Values from experiment

composition, source, value [cm3/mol]
"Xe (Fm-3m, 295 K): Molar volume of fcc xenon compressed to 32 GPa at room temperature (the volume itself, not a change)", measured, 16.3